Experiments find that LiHS (P42/mbc, 24 atoms per cell, diffraction) has a unit-cell volume of 376.5 Å³.
Experiment gives Y (α, hcp, P63/mmc, 2 atoms per cell, 298 K) a unit-cell volume of 65.94 Å³.
Experiment gives PbF2 (fluorite or antifluorite type, Fm-3m, Z = 4) a unit-cell volume of 211.1 Å³.
Experiments find that CdI2 (R-3m, hexagonal axes, Z = 15, diffraction) has a unit-cell volume of 1596 Å³.
Experiment gives SnS (Pnma, 8 atoms per cell, powder XRD) a unit-cell volume of 193.5 Å³.
Experiments find that CsC6O3N2H4Cl3 (P21/m, Z = 2, 200 K, diffraction) has a unit-cell volume of 545.6 Å³.
Experiments find that Rb3BS3 (P21/c, 28 atoms per cell, diffraction) has a unit-cell volume of 831.2 Å³.
Experiments find that CaSc2O4 (Pnma, Z = 4, diffraction) has a unit-cell volume of 330.3 Å³.
Experiment gives CdV2O4 (spinel, Fd-3m, Z = 8) a unit-cell volume of 654 Å³.
Experiment gives Mo8Ga41 (V8Ga41 type, R-3, hexagonal axes, Z = 3, 300 K, hexagonal setting, powder XRD) a unit-cell volume of 2572 Å³.
Experiment gives ErAl2Pt5 (I4/mmm, 16 atoms per cell, polycrystal, Guinier powder X-ray diffraction) a unit-cell volume of 246.7 Å³.
Experiment gives LiGaGe (P63mc, 6 atoms per cell, X-ray diffraction) a unit-cell volume of 102.4 Å³.
Experiments find that Ba3SmIr2O9 (P63/mmc, 30 atoms per cell, diffraction) has a unit-cell volume of 449.5 Å³.
Experiment gives Fe2SiO4 (γ (spinel), Fd-3m, Z = 8, 296 K, X-ray diffraction) a unit-cell volume of 558.3 Å³.